DFT results

| Formula | Space group | Functional | Index of refraction at 589 nm for light polarized perpendicular to the c-axis | nc(589 nm) | experiment |
|---|---|---|---|---|---|
| CdSiP2 | I-42d | r²SCAN shifted to the HSE06 gap | 3.38 | 3.35 | refractive index 3.414 (at 632.8 nm, in the basal plane, 300 K), refractive index 3.11 (at 1064 nm, along c, quoted index for the pump beam) |
| Na6CrCl8 (sodium chromium chloride) | I4/mmm | r²SCAN+U shifted to the HSE06 gap | 1.60 | 1.59 | - |